First-principles data

formula & space group & case & theory & remark & result & experimental value \\
\hline
CrGaB2O6 & R-3 & spins parallel & DFT (PBEsol) & - & largest atomic spin magnetic moment 2.804 μB & - \\
Zr3GeB & #63 & - & r2SCAN meta-GGA & - & N(E_F) 0.63 per eV per atom & - \\
Mn2Zr3Mg & #123 & - & r2SCAN with spin–orbit coupling & - & spin contribution to the magnetization 0.49 T & - \\
Pt8Y3Ca & #156 & - & r2SCAN meta-GGA & - & volume-normalized absorption cross section of a small nanosphere in water (400–700 nm) 14 μm²/μm³; volume-normalized absorption cross section of a small nanosphere in water (700–1350 nm) 4.7 μm²/μm³ & - \\
Bi3InMo2O12 & C2/c & O vacancy, site 8f at 0.1 0.04 0.72 & r2SCAN with HSE06 band edges & further charges may be stable & charge-state transition level (0/+2) referenced to the VBM 3.23 eV; charge-state transition level (0/+2) under the CBM 0.73 eV & - \\
Sc6C2PSe3 & C2/m & - & r2SCAN meta-GGA & - & unscreened Drude plasma frequency ħω_p 2.95 eV; minimum principal-axis bare plasma energy ħω_p,min 2.37 eV; energy of the lowest-lying plasmon 0.97 eV; optical transparency window width ΔE above the plasmon 0.39 eV; solar absorptance at zero transmittance 65 %; light transmittance τ_v of a 10 nm layer 36 % & - \\
Ba2CuP2O8 & #12 & - & r2SCAN+U & - & compression modulus 68 GPa & - \\
ordered In4SbAs0.5P1.5 & #6 & - & r2SCAN meta-GGA & - & cell volume per atom 24.4 A^3/atom & - \\
AgAu3Zn4 & R-3m & - & r2SCAN meta-GGA & - & C11 184 GPa; C12 107 GPa; C13 87.7 GPa; C33 198 GPa; C44 20.0 GPa; C14 -21.6 GPa & - \\
Heusler VRu2Si & - & - & r2SCAN meta-GGA & - & compression modulus 274 GPa & - \\
MgK4P14 & #15 & no spin & r2SCAN meta-GGA & - & cell volume per atom 27.3 A^3/atom & - \\
Rb3KTl2F6 & C2/m & - & r2SCAN meta-GGA & - & hole eff. mass (4° from a) 2.6 m₀; hole effective mass along the b axis 3.0 m₀; m_h at 4° to the (001) plane normal 25 m₀ & - \\
(011) CuDyBaTe3 surface & #63 & outermost layer Cu, subsurface Te, from the bulk band edges & HSE06 hybrid DFT & 4f levels left out & VBM depth below vacuum 5.31 eV & - \\
AlMn4Mo & #216 & - & r2SCAN with spin–orbit coupling & - & magnetocrystalline anisotropy energy per unit volume 1.26 MJ/m³; magnetocrystalline anisotropy (MCA) 0.16 meV per magnetic atom & - \\
Na2Ca3B5O8(SO4)2(OH)2Cl & C2/c & La on Ca's site, site 8f at 0.09 0.26 0.6, in the growth that favours it most & r2SCAN with HSE06 band edges & - & defect formation energy at the valence band maximum (q = +1) -2.53 eV; defect formation energy at the valence band maximum (q = 0) 3.52 eV; defect formation energy at the valence band maximum (q = -1) 9.92 eV & - \\
SnB2S4 & #14 & - & r2SCAN meta-GGA & - & average electron effective mass 0.79 m₀ & - \\
(10-10) Cd6SSe5 surface & #157 & 19.2 Å film & HSE06 hybrid DFT & - & specific surface energy 0.28 J/m2 & - \\
Rh2ZnAl & Pmma & - & r2SCAN meta-GGA & - & imaginary part of the dielectric constant due to interband transitions at 3 eV 12; imaginary part of the dielectric constant due to interband transitions at 5 eV 4.1 & - \\
YTaN2O & Fmmm & - & r2SCAN meta-GGA & - & calculated band-gap energy 1.27 eV & YTaN2O (alloy, Pnma): band gap 2.1 eV (diffuse reflectance) \\
Pnma YF3(010) on Fm-3m SnF3(110) & - & - & r2SCAN+rVV10 & - & work of separation 0.473 J/m2; shortest nearest-neighbor distance across the interface 2.38 angstrom; interfacial dipole shift 0.260 eV & - \\
CrCo3O8 & #9 & - & r2SCAN+U & - & energy above the hull (EAH) 200 meV atom⁻¹; density 5.13 g/cc & - \\
YScCu2Sn2 & P3m1 & - & r2SCAN meta-GGA & - & avg. Bader charge (Y) 1.62 e; avg. Bader charge (Sc) 1.53 e; avg. Bader charge (Cu) -0.66 e; avg. Bader charge (Sn) -0.92 e & - \\
Ir2MnLa2 & #71 & - & r2SCAN meta-GGA & - & La 5d partial density of states at the Fermi level per eV per La atom 0.79; La 4f partial density of states at the Fermi level per eV per La atom 0.073; Mn 3d partial density of states at the Fermi level per eV per Mn atom 0.47; Ir 5d partial density of states at the Fermi level per eV per Ir atom 0.26 & - \\
TaNa3Se4 & #121 & - & MACE-MPA-0 (machine-learned potential) & - & C44 6.15 GPa; ν (Hill average) 0.392; polycrystalline longitudinal sound velocity 2.847 km s⁻¹; aggregate shear-wave velocity V_S 1.198 km s⁻¹; Debye temperature (elastic) 126.1 K & - \\